Calculated properties

Calculations on orthorhombic TiZn6Al (space group No. 65) with DFT (r2SCAN) yield a V/N of 14.7 A^3/atom. Calculations on orthorhombic HfTi2Fe3Rh3Ga3 (space group No. 44) with DFT (r2SCAN) yield a V/N of 13.5 A^3/atom. Calculations on orthorhombic LaCo2B6 (space group No. 71) with DFT (r2SCAN) yield a V/N of 9.2 A^3/atom. Calculations on monoclinic Rb4K4Ag4As3P (space group No. 8) with DFT-PBEsol yield a V/N of 30.1 A^3/atom. Calculations on rhombohedral In3AlSb4 (space group No. 166) with DFT-PBEsol yield a V/N of 26.4 A^3/atom. With DFT (r2SCAN), we obtain for cubic Ba6ZrSe2S6 (space group No. 225) a V/N of 34.3 A^3/atom. Calculations on VNiGa (space group P63/mmc) with DFT-PBEsol yield a V/N of 12.3 A^3/atom. Calculations on SrCu2GeS4 (space group I-42m) with DFT (r2SCAN) yield a V/N of 20.4 A^3/atom. Experiment gives SrCu2GeS4 (P32) a volume of 20.81 Å³/atom (diffraction). Calculations on monoclinic Ti3Ni4P4 (space group No. 6) with DFT (r2SCAN) yield a V/N of 13.1 A^3/atom. Calculations on rhombohedral Rb3Sr3IrO8 (space group No. 166) with DFT (r2SCAN) yield a V/N of 19.3 A^3/atom. With r2SCAN+D4+SOC, we obtain for orthorhombic SiCl2F3I (space group No. 64) (at 1 gigapascals) a V/N of 21.0 A^3/atom. Calculations on VAu2 (space group Cmcm) (+1.2% biaxial strain in the (010) plane) with hybrid DFT (HSE06) yield a V/N of 17.3 A^3/atom. Experiment gives unstrained VAu2 (Cmcm) a volume of 15.93 Å³/atom (diffraction). Calculations on Sr2SnS3F2 (space group Pnma) with DFT-PBE yield a V/N of 21.6 A^3/atom. Measurements on it find a volume of 20.79 Å³/atom (diffraction). Calculations on tetragonal CdSnSTe (space group No. 123) with DFT-PBEsol yield a V/N of 25.6 A^3/atom. With DFT (r2SCAN), we obtain for rhombohedral Be4SiC3 (space group No. 166) a V/N of 7.1 A^3/atom. With r2SCAN+rVV10, we obtain for monoclinic Rb3Y2HfS6 (space group No. 12) a V/N of 25.5 A^3/atom.